First-principles data

crystal	symmetry	case	expt.	theory	mean atomic volume [Å^3/atom]
hexagonal YHg$_{2}$ intermetallic	P6/mmm, no. 191	-	volume = 23.23 Å³/atom (diffraction)	DFT (LDA)	22.2
Ti3Al	P63/mmc	at 3 GPa	Ti3Al (P63/mmc) at ambient pressure: volume = 16.72 Å³/atom (300 K, diffraction)	PET-OMAD-S (machine-learned potential)	15.7
Ga3AlN4	P3m1	-	-	PET-MAD-S 1.6 (machine-learned potential)	11.1
triclinic Cl$_{3}$H$_{4}$P	P$\bar{1}$, no. 2	-	-	r²SCAN+D4	16.3
TaWMo2	Fm-3m	-	-	EAM (force field)	16.3
rhombohedral aluminum zirconium carbide (AlZrC$_{2}$)	R$\bar{3}$m, no. 166	-	-	DFT-PBEsol	11.3
periclase (MgO)	-	+0.8% uniaxial deformation along [001]	unstrained MgO (Fm-3m): volume = 9.31 Å³/atom (296 K, diffraction)	PET-OMAD-S (machine-learned potential)	9.4
B2 MgAu	Pm-3m	-2.4% uniaxial strain along [001]	unstrained MgAu (Pm-3m): volume = 17.31 Å³/atom (diffraction)	vdW-DF-cx	17.4
monoclinic bismuth zinc palladium oxide (Bi$_{2}$ZnPdO$_{6}$)	P2$_{1}$/c, no. 14	-	-	DFT-r2SCAN	12.5
tetragonal gallium aluminum antimonide (GaAlSb$_{2}$)	P$\bar{4}$m2, no. 115	-	-	DFT-r2SCAN	29.2
příbramite (CuSbSe$_{2}$)	Pnma, no. 62	-	-	r²SCAN+D4	23.5
orthorhombic B$_{2}$C$_{4}$Sc	Pmc2$_{1}$, no. 26	-	-	DFT-PBE	9.3